Computed values

phenakite (beryllium orthosilicate)
functional: revPBE+D3
isotropic shear modulus: 96.4 GPa
isotropic Young's modulus: 246 GPa
isotropic Poisson's ratio: 0.274
elastic constant C11: 314 GPa
elastic constant C12: 136 GPa
elastic constant C13: 87.3 GPa
observed: shear modulus 98.9 GPa (isotropic average of measured elastic constants), C11 341.9 GPa (phenacite, single crystal, 298 K), C12 148 GPa, C13 136 GPa (phenacite, single crystal, 298 K)

sodium nitrite (NaNO2) (No. 44)
functional: SCAN
isotropic shear modulus: 13.8 GPa
isotropic Young's modulus: 36.3 GPa
isotropic Poisson's ratio: 0.312
elastic constant C11: 36.3 GPa
elastic constant C12: 26.2 GPa
elastic constant C13: 12.4 GPa